Simulation summary

Q: What does PBEsol with spin–orbit coupling give for HfZr3N (Pm-3m)?
A: The Tc with μ* = 0.10 is 1.8 K and the Tc with μ* = 0.16 is 0.54 K.

Q: What does DFT (r2SCAN) give for rhombohedral Sc$_{3}$Fe$_{2}$Ru$_{6}$Ni (R$\bar{3}$m)?
A: The density of states N(E) averaged over approximately E$_{F}$ ± 0.4 eV is 0.996 states/eV per atom, the spin polarization P close to the Fermi level is -25.48 % and the largest local spin magnetic moment μ$_{spin}$ is 2.834 Bohr magnetons.

Q: What does r²SCAN with HSE06 band edges give for the $\mathrm{Ti_{Al}}$ defect in alpha-Al$_{2}$O$_{3}$ (R$\bar{3}$c) (at the chemical potential limit most favorable to the defect)?
A: The energy of formation for net charge +1 with the electron chemical potential at the VBM is -3.31 eV, the energy of formation for net charge -1 with the electron chemical potential at the VBM is 7.55 eV, the energy of formation for net charge -2 with the electron chemical potential at the VBM is 16.39 eV and the energy of formation for net charge -3 with the electron chemical potential at the VBM is 24.64 eV.

Q: What does DFT (r2SCAN) give for monoclinic GdBi$_{4}$O$_{8}$ (Cm)?
A: The net magnetization is 0.0 μB per atom.

Q: What does SevenNet-0 (machine-learned potential) give for hexagonal Ni$_{3}$In$_{2}$Sn (P6/mmm) (remark: without LO-TO splitting)?
A: The maximum zone-center phonon frequency (no LO-TO splitting) is 223 1/cm.

Q: What does DFT (r2SCAN) give for LaFe4Si (Cmmm) (remark: metallic, and in good metals electrons carry most of the heat)?
A: The B/G is 1.78, the speed of sound (longitudinal) is 5.28 km/s, the v$_{t}$ is 2.99 km/s, the mean acoustic wave velocity is 3.33 km/s, the T$_{Debye}$ is 397 K and the minimum lattice thermal conductivity is 1.0 W/(m·K).

Q: What does r²SCAN+U give for monoclinic LaMnO$_{4}$ (P2$_{1}$/c) (600 K)?
A: The cutoff frequency for 50% of the phonon heat transport is 53 1/cm and the cutoff frequency for 90% of the phonon heat transport is 289 1/cm.

Task: estimate the r²SCAN with spin–orbit coupling result for orthorhombic Al$_{2}$(B$_{3}$O$_{7}$)(OH) (Pnma).
Answer: SOC-induced valence-band spin splitting 0.00 meV, valence-band spin-splitting coefficient α 0.00 eV Å, spin splitting of the conduction band 0.00 meV and conduction band spin splitting parameter α$_{c}$ 0.00 eV Å

Task: estimate the r²SCAN+rVV10 result for cubic Mg$_{4}$Al$_{6}$O$_{13}$ (I$\bar{4}$3m).
Answer: ΔH$_{f}$ -3.1 eV per atom

Task: estimate the DFT (r2SCAN) result for cubic Ce$_{2}$Pa$_{2}$O$_{7}$ (Fd$\bar{3}$m).
Answer: nearest-neighbour bond length d(Pa–O) 2.25 Å and nearest-neighbour bond length d(Ce–O) 2.39 Å

Q: What does DFT (PBEsol) give for TaW2Nb (F-43m)?
A: The ΔH$_{f}$ is -0.1 eV per atom.

Q: What does SevenNet-0+D3(BJ) (machine-learned potential) give for a sheet of orthorhombic CaSn$_{2}$O$_{3}$ (Pnma) (2 monolayers)?
A: The cleavage energy E$_{cl}$ is 0.3 J/m2.

Q: What does r²SCAN with HSE06 band edges give for the $\mathrm{Sb_{Sn}}$ defect in tetragonal Cu$_{2}$ZnSnS$_{4}$ (I$\bar{4}$2m) (at the chemical potential limit most favorable to the defect)?
A: The energy of formation for net charge +1 with the electron chemical potential at the VBM is 0.37 eV, the energy of formation for net charge 0 with the electron chemical potential at the VBM is 0.98 eV and the energy of formation for net charge -1 with the electron chemical potential at the VBM is 2.11 eV.

Task: estimate the r²SCAN with spin–orbit coupling result for monoclinic C$_{10}$H$_{6}$Cl$_{4}$O$_{2}$P$_{2}$ (P2$_{1}$).
Answer: SOC-induced valence-band spin splitting 0.00 meV and spin splitting of the conduction band 0.00 meV

Task: estimate the hybrid DFT (HSE06) result for rhombohedral CuNbO$_{3}$ (R$\bar{3}$).
Answer: theoretical direct band gap 2.41 eV and theoretical band gap with SOC 2.39 eV
In the lab, CuNbO3 (C2/m) shows a smallest direct gap of 2.09 eV (powder, diffuse reflectance) and a band gap of 1.89 eV (powder, diffuse reflectance).

Task: estimate the r²SCAN+rVV10 with HSE06 band edges result for C2/m Al2O3(100) on Pmmm KAuO2(010).
Answer: barrier height for holes going from Al$_{2}$O$_{3}$ to KAuO$_{2}$ -3.34 eV and barrier height for electrons going from KAuO$_{2}$ to Al$_{2}$O$_{3}$ 0.40 eV